DFT results

Formula, Space group, Case, Functional, Remark, Result, experimental value
monoclinic CeSrRb2Br8, P2/m, -, r2SCAN+rVV10, -, distance to the next valence band 0.12 eV, -
orthorhombic Lu2TlF7, Cmmm, -, DFT-r2SCAN, -, volume 16.3 Å³/atom, -
hexagonal Dy2OSeF2, P63/m, -, DFT-r2SCAN, -, bulk over shear modulus 1.80; longitudinal sound speed 4.69 km/s; transverse sound speed 2.65 km/s; mean sound speed 2.95 km/s; Debye temperature 350 K; minimum lattice thermal conductivity 0.88 W/(m K), -
orthorhombic Al2NiCo, Pmc21, -, PET-OMat-S (machine-learned potential), -, volume 12.2 Å³/atom, -
"Fm-3m CaF2(111)/P-3m1 La2O3(01-11) heterojunction, lattice match 2", -, -, r2SCAN+rVV10 with HSE06 band edges, -, valence offset (film less substrate) -3.50 eV; conduction offset (film less substrate) 0.716 eV, -
tetragonal Pt8Ge, I4/mmm, -, DFT-r2SCAN, -, mean interband ε2 from 800 to 2500 nm 55, -
triclinic LiCaBO3 (lithium calcium borate), P-1, -, optPBE-vdW, -, calculated band gap 4.88 eV, -
K2ScCrS4, P2/m, -, DFT-HSE06, -, calculated band gap 2.47 eV, -
orthorhombic CdK2Br3Cl, Immm, -, r2SCAN+rVV10, -, energy above hull 48 meV/atom; cohesive energy 2.92 eV/atom; density 3.39 g/cm³, -
tetragonal SnLa5Si2, I4/mcm, -, DFT-r2SCAN, -, plasma frequency 1.89 eV; rms Fermi velocity 2.36 ×10⁵ m/s; resistivity times mean free path 35.7 ×10⁻¹⁶ Ω m²; lowest plasma frequency 1.63 eV; highest plasma frequency 2.00 eV; resistivity times mean free path along best axis 31.2 ×10⁻¹⁶ Ω m², -
tetragonal TaCrScO6, P42nm, -, r2SCAN+U, -, nearest neighbours (Cr–O) 1.91 Å; nearest neighbours (Ta–O) 1.97 Å; nearest neighbours (Sc–O) 2.06 Å, -
monoclinic KH2PO4 (potassium dihydrogen phosphate), P2/c, -, DFT-r2SCAN, -, volume 12.7 Å³/atom, KH2PO4 (Fdd2): volume 11.85 Å³/atom (diffraction)
monoclinic Al3YO6, C2/c, -, DFT-r2SCAN, -, rms displacement along one axis at 0 K (Y) 0.034 Å; rms displacement along one axis at 0 K (Al) 0.042 Å; rms displacement along one axis at 0 K (O) 0.052 Å, -
rock-salt HfC, Fm-3m, -, DFT-r2SCAN, -, mean Bader charge (Hf) 2.07 e; mean Bader charge (C) -2.07 e, -
orthorhombic BiGa2Sr2, Cmmm, "(001) biaxial strain, ε = +1%", HSEsol+SOC, -, calculated band gap 0.00 eV, -
rhombohedral LaClAt2, R3m, -, rev-vdW-DF2, -, hole mass (harmonic mean over directions) 0.481 m_e, -
CdSe, Pmmn, -, r2SCAN+rVV10 shifted to the HSE06 gap, -, calculated onset above band gap 0.11 eV; onset of direct absorption at 10 per μm 2.80 eV; direct absorption at 589 nm 5.1 per μm; efficiency of an ideal solar cell 0.5 μm thick by direct absorption 26.9 %, -
GaSeS, Pmna, -, revTPSS, -, mean electron effective mass 0.53 m_e, -
rhombohedral Cr3Cu2GeS8, R-3m, "(10-11)-oriented surface, outermost layer half a layer of Cr, subsurface Cu", DFT-r2SCAN, -, work function 4.93 eV, -
tetragonal Zn3AuSr, I4mm, "(001)-oriented surface, outermost layer half a layer of Zn, subsurface 2 Zn and, on the other side, outermost layer half a layer of Zn, subsurface Sr", DFT-r2SCAN, -, mean surface energy 0.95 J/m²; mean tensile surface stress averaged over directions 0.0 N/m, -
orthorhombic ordered Hf0.5Ti0.5Ge2, Amm2, -, DFT-r2SCAN, -, volume 17.0 Å³/atom, -
EuCuScSeS2, Cmcm, -, r2SCAN+U, -, mean field temperature 13 K; Curie Weiss temperature 13 K; magnon bandwidth 1.7 meV; exchange stiffness 0.05 pJ/m, -
Sc3Al, P63/mmc, -, DFT-r2SCAN, -, formation energy -0.29 eV/atom, -
monoclinic MgCrO4 (magnesium chromate), C2/m, -, r2SCAN shifted to the HSE06 gap, -, refractive index at 589 nm (at 33° from a) 2.11; refractive index at 589 nm (along b) 2.16; refractive index at 589 nm (at 47° from c) 2.20, -
monoclinic SnHgAg2Te3S, Cm, "tin vacancy, at the allowed chemical potentials that minimize its formation energy", r2SCAN+rVV10 with HSE06 band edges, -, formation energy with Fermi level at valence band top (charge +2) 1.25 eV; formation energy with Fermi level at valence band top (charge +1) 1.57 eV; formation energy with Fermi level at valence band top (charge 0) 1.89 eV; formation energy with Fermi level at valence band top (charge -1) 2.55 eV; formation energy with Fermi level at valence band top (charge -2) 2.85 eV; formation energy with Fermi level at valence band top (charge -3) 4.09 eV, -
hexagonal Mo3RbTe3, P63/m, -, r2SCAN+rVV10, -, unscreened plasma energy of free electrons 1.54 eV; least unscreened plasma energy over polarisations 0.15 eV; lowest plasmon 0.67 eV; interband onset 1.39 eV; width of clear window above plasmon 0.73 eV; sunlight absorbed by an opaque piece 62 %, -
Pb3SnSe4, P4/mmm, "(110) surface, 15.1 Å film", DFT-HSE06, doubtful, surface energy 0.11 J/m2, -
Ba2RhIrN2, Pmmm, -, DFT-r2SCAN, -, unscreened plasma energy of free electrons 5.01 eV; least unscreened plasma energy over polarisations 1.32 eV; lowest plasmon 11.21 eV; plasmonic quality −ε1/ε2 at 633 nm 0.07; sunlight absorbed by an opaque piece 47 %, -
monoclinic ordered Sn0.5Ge0.5Se0.25Te0.75, Cm, strained +1.5% in shear between [010] and [001], HSE06@PBE, -, calculated smallest direct gap 0.745 eV, -
IrO2(110)/single-layer SnS2, -, -, r2SCAN+rVV10 with HSE06 band edges, "this method failed a lab check: a barrier's change between two contacts, against spectra", electron barrier 0.927 eV; hole barrier 1.536 eV, -
monoclinic BaSiGe, P2/m, 1/1 SL, DFT-PBEsol, -, elastic Debye temperature 285.8 K, -
Nb2Co3Sn, -, "(10-10) film, about 9 Å thick (on the ordered crystal's own axes)", DFT-HSE06, -, density of states within about 0.2 eV of the Fermi level 0.582 states/eV per atom, -